First-principles data

- TiIn2RbBr6 (space group P-1, #2): r2SCAN+U+rVV10 theoretical electronic band gap 1.36 eV
- Ga4Au5 (space group I4/m, #87): r²SCAN theoretical electronic band gap 0.00 eV
- Sr4PBiS (space group I4mm, #107), at 3 GPa: HSE theoretical electronic band gap 1.25 eV
- C3H6MnN4O4 (space group Pca21): HSE theoretical electronic band gap 4.77 eV
- α-PtO2 (space group P-3m1, #164): r2SCAN+rVV10 theoretical electronic band gap 1.56 eV [experimental value: PtO2 (P-3m1): band gap = 1.3 eV (film, optical)]
- wurtzite MgTe: WC theoretical electronic band gap 2.39 eV [experimental value: band gap = 3.49 eV (β, wurtzite, direct)]
- Cs2CaRuH6 (space group P-3m1): HSE theoretical electronic band gap 2.46 eV
- D022 TaPd3 (space group I4/mmm), -1.5% biaxial strain in the (001) plane: revTPSS theoretical electronic band gap 0.00 eV
- TiTaVC3 (space group P3m1): r²SCAN theoretical electronic band gap 0.00 eV
- Pt2Te3Se (space group C2/m): HSE theoretical electronic band gap 0.00 eV
- SrNdAlO4 (space group I4mm): HSE (remark: 4f levels left out) theoretical electronic band gap 4.72 eV
- Zn5Ag3 (space group Cmmm, #65): GGA-PBEsol theoretical electronic band gap 0.00 eV
- Fe4Li8O11 (space group P1, #1): r2SCAN+U theoretical electronic band gap 1.00 eV
- PtNi3Ti3Sb4 (space group Cm, #8): optB88-vdW theoretical electronic band gap 0.47 eV
- BaCuPO4Cl (space group P212121, #19): HSE theoretical electronic band gap 3.49 eV
- TlSnAgS3 (space group Cmcm, #63), -1.6% biaxial strain in the (001) plane: vdW-DF-cx theoretical electronic band gap 0.38 eV
- TiHfN (space group Cmmm, #65): HSE theoretical electronic band gap 0.00 eV
- MnSe (space group P4/nmm, #129): HSE theoretical electronic band gap 2.58 eV [experimental value: MnSe (NaCl type, Fm-3m): band gap = 2.5 eV]
- ordered Hf0.8Ti0.2S0.2Se1.8 (space group P3m1, #156): HSE06+D3(BJ) theoretical electronic band gap 0.59 eV
- MgCdZn3Te5 (space group R3m): BEEF-vdW theoretical electronic band gap 0.89 eV
- Mo2RuIn17SbO36 (space group P1, #1): HSE theoretical electronic band gap 2.38 eV
- Sr2TeBr2 (space group R-3m, #166), +2.25% uniaxial strain along [0001], other dimensions held: r2SCAN+D3(BJ) theoretical electronic band gap 3.26 eV
- GaRhFeZr (space group F-43m, #216), +1.5% biaxial strain in the (001) plane, other dimensions held: BLYP theoretical electronic band gap 0.00 eV
- AgInGa4S4Se4 (space group P-42m), +2.25% shear strain between [110] and [001]: WC theoretical electronic band gap 0.30 eV